Calculated properties

Br6 Co1 K1 Sc1 (No. 5) by r²SCAN+U+rVV10 -> magnetization M 0.00 μB per atom
Cr1 Ir4 (No. 87) by DFT-r2SCAN -> magnetization M 0.00 μB per atom
N2 Ni1 Th3 (No. 63) by DFT-r2SCAN -> magnetization M 0.00 μB per atom
triiron silicide (Fe3Si) (No. 225) by OFR2 -> magnetization M 1.24 μB per atom; vs measured: saturation moment per atom 1.2 μB (saturation magnetization)